RbLi2F3 (I4/mmm, #139) | DFT (LDA) | formation energy -3.06 eV per atom
LiInSe$_{2}$ (R$\bar{3}$m, #166) | DFT-r2SCAN | formation energy -0.99 eV per atom
Lu$_{3}$CuO$_{6}$ (P$\bar{1}$, #2) | N12 | formation energy -2.72 eV per atom
InAsS (P2$_{1}$/m, #11) | r²SCAN+rVV10 (remark: doubtful: it includes the strain energy of another functional's geometry) | formation energy -0.50 eV per atom
GaSiHSe (Pnma, #62) | DFT-r2SCAN | formation energy -0.31 eV per atom
C$_{22}$H$_{28}$I$_{4}$N$_{4}$O$_{2}$PtS$_{2}$ (P$\bar{1}$, #2) | r²SCAN+rVV10 | formation energy -0.17 eV per atom
tetragonal LaBiOS$_{2}$ | r²SCAN+rVV10 | formation energy -1.98 eV per atom
ordered Mo$_{0.5}$W$_{0.5}$Se$_{3}$ (C2/m, #12) | DFT-HSE06 | formation energy -0.18 eV per atom
BaCuSn$_{3}$ (I4mm, #107) | DFT (LDA) (remark: doubtful: it includes the strain energy of another functional's geometry) | formation energy -0.44 eV per atom
BiCu$_{24}$As$_{7}$S$_{32}$ (P$\bar{4}$2m, #111) | r²SCANh | formation energy -0.30 eV per atom
NaNbN$_{2}$ (R$\bar{3}$m, #166) | DFT-r2SCAN | formation energy -0.99 eV per atom
BaNiAtO6 (C2, #5) | r²SCAN+U | formation energy -1.20 eV per atom
Rb$_{2}$HPO$_{4}$·2H$_{2}$O (P2$_{1}$/c, #14) | DFT-r2SCAN | formation energy -1.72 eV per atom
TiCoPtGa (I-4m2) | DFT-HSE06 | formation energy -0.68 eV per atom
ZrS$_{3}$ (P2$_{1}$/m, #11) | LAK | formation energy -1.40 eV per atom [lab value: formation enthalpy = -619.8 kJ/mol (powder, assessed value from Chemical Thermodynamics of Zirconium)]
Cs$_{3}$FeO$_{4}$ (Imm2, #44) | r²SCAN+U | formation energy -1.47 eV per atom